DFT results

manganese cobalt germanide Mn2CoGe (P4/mmm, no. 123) / HSE (remark: doubtful: it relaxed to a cell whose proportions differ from the given one's by over 8%) / volume 14.9 Å³ per atom
Ti4Mo3 intermetallic (C2/m, no. 12), biaxially strained by -1.5% in the (100) plane / EAM (force field) / volume 16.4 Å³ per atom
HfPtGa intermetallic (P63/mmc, no. 194) / BEEF-vdW / volume 17.2 Å³ per atom
Rb3Ca2Br7 (I4/mmm) / r2SCAN+rVV10 / volume 36.9 Å³ per atom
Li2BaMnV2O8 (P-3) / r2SCAN+U / volume 12.5 Å³ per atom [experiment: volume = 12.64 Å³/atom (293 K, diffraction)]
La2Ni5Cu12 (R-3m) / r²SCAN / volume 13.6 Å³ per atom
AgZrRuRh intermetallic (F-43m, no. 216) / GGA-PBEsol / volume 15.9 Å³ per atom
PmOI (P4/nmm, no. 129) / r2SCAN+rVV10 / volume 25.0 Å³ per atom
AuGe4 (Ccce) / HSE / volume 18.9 Å³ per atom
KErS2 (R-3m) / r²SCAN / volume 25.3 Å³ per atom [experiment: volume = 25.17 Å³/atom (296 K, diffraction)]
In3Se2S2 (R-3m, no. 166) / r2SCAN+rVV10 / volume 23.7 Å³ per atom
Hf3TiCN3 (P4/mmm, no. 123) / HISS / volume 11.2 Å³ per atom
Li4P2O7 (P-1, no. 2) / r²SCAN / volume 10.9 Å³ per atom [experiment: Li4P2O7 (P21/c): volume = 10.96 Å³/atom (diffraction)]
Y2PtP2S (P4/nmm) / r2SCAN+rVV10 / volume 19.9 Å³ per atom
AgIn3Sb2Te2 (P-4m2, no. 115) / HSEsol / volume 33.4 Å³ per atom
manganese cobalt boride MnCoB3 (Cmcm, no. 63) / r²SCAN / volume 7.7 Å³ per atom
lanthanum silver selenide LaAgSe2 (P212121, no. 19) / r2SCAN+rVV10 / volume 27.2 Å³ per atom
rubidium iridium sulfide RbIrS2 (R3m, no. 160) / PET-OMat-S (machine-learned potential) / volume 21.7 Å³ per atom
rubidium copper zinc sulfide RbCuZnS2 (Cmme, no. 67) / GGA-PBEsol / volume 22.4 Å³ per atom
cesium rubidium gold iodide CsRbAuI (F-43m, no. 216) / GGA-PBEsol / volume 39.7 Å³ per atom
LiPaTiSe4 (Imma) / r2SCAN+rVV10 / volume 24.4 Å³ per atom
scandium tungsten germanide ScWGe2 (Pnma, no. 62) / r²SCAN / volume 17.3 Å³ per atom
chromium tungsten nitride CrWN2 (Pmm2, no. 25) / r²SCAN / volume 9.2 Å³ per atom
scandium niobium oxide ScNb2O6 (P21/c, no. 14) / MACE-MPA-0 (machine-learned potential) / volume 12.4 Å³ per atom
ZrCuAuAl intermetallic (P-6m2, no. 187) / r²SCAN / volume 16.9 Å³ per atom
silver gallium sulfide AgGaS2 (P3m1, no. 156) / GGA-PBEsol / volume 18.3 Å³ per atom [experiment: AgGaS2 (I-42d): volume = 21.30 Å³/atom (diffraction)]
lead zirconium sulfide PbZrS3 (Pnma, no. 62) / r²SCAN / volume 24.6 Å³ per atom [experiment: volume = 23.63 Å³/atom (diffraction)]
Pd4Se (P-421c) / r²SCAN / volume 15.8 Å³ per atom
C4H7I2NSe2 (Cc, no. 9) / SevenNet-l3i5 (machine-learned potential) / volume 19.2 Å³ per atom
cadmium strontium oxide CdSr2O3 (C2/m, no. 12) / HSE / volume 15.6 Å³ per atom
RuSiO4 (P-421m, no. 113) / r²SCAN / volume 9.1 Å³ per atom
PbGaSbO6 (P-31c, no. 163) / r²SCAN / volume 11.7 Å³ per atom